MoNbSeTe3 (space group #156) by rVV10 => magnetic moment per atom 0.1 μ_B/atom
ZrTi5Pd6 (space group #65) by DFT-r2SCAN => magnetic moment per atom 0.0 μ_B/atom
Rb3ZnNi2F9 (space group #164) by r²SCAN+U => magnetic moment per atom 0.0 μ_B/atom
Fe3Co (space group #67) by DFT-r2SCAN => magnetic moment per atom 2.5 μ_B/atom [expt.: Fe0.75Co0.25 (alloy, Im-3m): saturation moment per atom 2.45 μB (magnetization)]
ScTa4Ge3 (space group #140) by DFT-r2SCAN => magnetic moment per atom 0.0 μ_B/atom
AgFeRh4Al2 (space group #123) by DFT-PBEsol => magnetic moment per atom 0.5 μ_B/atom
KMg2Al3Si2O10F2 (space group C2) by DFT-r2SCAN => magnetic moment per atom 0.0 μ_B/atom
K3Tl2US6 (space group #2) by r²SCAN+rVV10 => magnetic moment per atom 0.0 μ_B/atom
CeNiZn (space group #189), (10-10) slab, film thickness 17.8 Å by DFT-PBEsol => magnetic moment per atom 0.1 μ_B/atom
CaFe2Al3 (space group #123), shear strain of +1.12% between the [110] and [001] directions by DFT-PBEsol (remark: doubtful: it relaxed to a cell whose proportions differ from the given one's by over 8%) => magnetic moment per atom 0.2 μ_B/atom
CdPa2NpO8 (space group #119) by DFT-r2SCAN => magnetic moment per atom 0.0 μ_B/atom
KPuSnS3 (space group #11) by r²SCAN+rVV10 => magnetic moment per atom 0.8 μ_B/atom
MgCo6GaC2 (space group #225), ferromagnetic order by r²SCAN-L => magnetic moment per atom 0.1 μ_B/atom
Fe2Co2Cu5Au3 (space group #8) by HSE12s => magnetic moment per atom 0.9 μ_B/atom
ordered AgAlTe1.5Se0.5 (space group #5) by r²SCAN+rVV10 => magnetic moment per atom 0.0 μ_B/atom
AlCrRhO6 (space group P42nm) by DFT-r2SCAN => magnetic moment per atom 0.0 μ_B/atom